DFT results

Ca2PI in R-3m, rhombohedral by HSE06 with spin-orbit coupling where it matters, at 300 K -> density-of-states mass of the holes in HSE06 1.38 mₑ
AgZn8 in C2/m, monoclinic by r²SCAN -> electrons per atom (filled shells, Ag 4d) 9.8, band centre from the Fermi level (filled shells, Ag 4d) -5.96 eV, electrons per atom (filled shells, Zn 3d) 10, band centre from the Fermi level (filled shells, Zn 3d) -8.17 eV
As8S9 in R-3m by r2SCAN+D3(BJ) -> volume 20.6 Å³/atom [experiment: As8S9 (P2/c): volume = 25.21 Å³/atom (diffraction)]
SrHfO3 in R-3, rhombohedral by HSE -> computed smallest direct gap 6.279 eV [experiment: SrHfO3 (Pnma): band gap = 6.1 eV (film, spectroscopic ellipsometry)]
BaZnO2 in Cmcm, orthorhombic, holes by r2SCAN + SOC -> Seebeck coefficient at 900 K (doping 1e+18 per cm³) 789 μV/K, Seebeck coefficient at 900 K (doping 1e+19 per cm³) 591 μV/K, Seebeck coefficient at 900 K (doping 1e+20 per cm³) 393 μV/K, Seebeck coefficient at 900 K (doping 1e+21 per cm³) 203 μV/K
B2 ScAl (110) by GGA-PBEsol -> surface energy 1.42 J/m2
ordered Mg0.5Zn0.5SnAs2 in I-4, tetragonal, missing magnesium atom (VMg), in the growth environment that most promotes this defect by r2SCAN+rVV10 with HSE06 band edges (remark: further charges may be stable) -> formation energy with Fermi level in mid gap 1.79 eV
NaMgScTe3 in R3m, rhombohedral by r2SCAN+rVV10 -> density 4.68 g/cm³, cohesive energy 3.69 eV/atom
amorphous As31Ge12Sb9Se48 by r2SCAN with HSE06's shift (remark: a learned potential made the glass; this method failed a lab check: Tauc gap, between like materials) -> computed Tauc gap 1.319 eV
VPd3 in P63/mmc, hexagonal by r²SCAN -> magnetic moment 0.00 μB/atom
Sc3Ga2Al in P4/mmm, tetragonal by r²SCAN -> permittivity at 633 nm (ε1) -1.7, permittivity at 633 nm (ε2) 28
RbCr2HfO8 in C2/m, monoclinic by r2SCAN+U -> quadrupole coupling size (Cr) 9.78 MHz, highest NQR line (Cr) 4.90 MHz, field gradient Vzz (Hf) -5.01 ×10²¹ V/m², field gradient's asymmetry (Hf) 0.18, quadrupole coupling size (Hf) 408 MHz, highest NQR line (Hf) 87.2 MHz
PtCuO2 in R-3m, rhombohedral by PBEsol+DMFT -> largest lasting moment of a d shell in the paramagnet 0.516 μB, largest instantaneous moment of a d shell 0.954 μB, mass enhancement of the quasiparticles 1.912
Ni3InSnSe2 in R-3m, rhombohedral by r²SCAN -> shear modulus 37.8 GPa, Young's modulus 98.3 GPa, Poisson ratio 0.30, density 7.88 g/cm³, hydrostatic bulk modulus 81.1 GPa, universal anisotropy index 0.67
BeSiP2 in Pna21, orthorhombic by r²SCAN -> lowest optical phonon at the zone centre (negative if imaginary) 138.1 cm⁻¹
ferroelectric orthorhombic HfO2(110) with a Ca2Al2O5(010) overlayer by r2SCAN+rVV10 with HSE06 band edges -> valence offset (film less substrate) 0.593 eV, conduction offset (film less substrate) -0.159 eV
RaVF6 in C2/m, monoclinic by r2SCAN+U -> mean spins with what they induce (V) 1 μB
ordered Mg0.5Cd0.5S in Pna21, orthorhombic, phosphorus substituting for sulfur (PS) by r2SCAN+rVV10, against HSE06's band edges -> defect's donor level, below the conduction-band bottom 2.47 eV
La3Pt3Sb4 in I-43d, cubic by r2SCAN+rVV10 -> states at Fermi level with spin-orbit coupling 0.73 per eV per atom
Au7Sn5 in P-1, triclinic by r²SCAN -> resistivity times mean free path along worst axis 15.4 ×10⁻¹⁶ Ω m²
BaAu2Bi2 in P21/m, monoclinic by r2SCAN+rVV10 -> electrons per atom (filled shells, Ba 5p) 6.0, band centre from the Fermi level (filled shells, Ba 5p) -14.11 eV, electrons per atom (filled shells, Au 5d) 9.7, band centre from the Fermi level (filled shells, Au 5d) -4.72 eV, electrons per atom (filled shells, Bi 6s) 1.9, band centre from the Fermi level (filled shells, Bi 6s) -11.13 eV
Lu2O3 (10-11) in R-3c, rhombohedral, 9.2 Å thick by GGA-PBEsol -> computed smallest direct gap 2.969 eV [experiment: bulk Lu2O3 (Ia-3): band gap = 5.5 eV (optical edge)]
InPS3Se in P1 by PET-OMAD-S+D3(BJ) (machine-learned potential) -> bulk modulus 28 GPa
Cs2LiPuAt6 in Fm-3m by r2SCAN+rVV10 -> states at the Fermi level per eV per atom of its element (Pu 6d) 0.014, states at the Fermi level per eV per atom of its element (Pu 5f) 9.20, states at the Fermi level per eV per atom of its element (At 6p) 0.15
PbAs2O6 in P-31m, trigonal, electron carriers by HSE06 + SOC -> highest power factor over relaxation time (300 K) 2.5 ×10¹⁰ W/(m K² s), highest power factor over relaxation time (600 K) 6.6 ×10¹⁰ W/(m K² s), highest power factor over relaxation time (900 K) 12 ×10¹⁰ W/(m K² s)
Cr(HSeO3)(SeO3)·2H2O in Pc by r2SCAN+U+rVV10 -> energy above hull 0.0 meV/atom, density 3.36 g/cm³
BaGe2F6 in C2/c, at 300 K by r²SCAN -> cubic forces at classical thermal displacements percent of harmonic 21, four phonon percent of heat carrying phonons scattering 20, tunnelling percent of conductivity 37
Sc4C2SbTe in P-6m2, hexagonal by r²SCAN -> elastic constant (C11) 186 GPa, elastic constant (C12) 60.8 GPa, elastic constant (C13) 68.1 GPa, elastic constant (C33) 192 GPa, elastic constant (C44) 64.7 GPa
Ni3Pt4Si in I4/mmm by r²SCAN -> reflectance (450 nm) 60 %, reflectance (550 nm) 59 %, reflectance (633 nm) 63 %, reflectance (650 nm) 63 %
TiAuIn in F-43m, cubic by r²SCAN -> electrons per atom (filled shells, In 5p) 2.6, band centre from the valence band top (filled shells, In 5p) -2.35 eV
Hf2Ni5Cu2 in C2/m, monoclinic by r²SCAN -> volume 12.7 Å³/atom
MnP-type PtGe in Pnma, orthorhombic by r2SCAN+rVV10 -> bulk modulus 169 GPa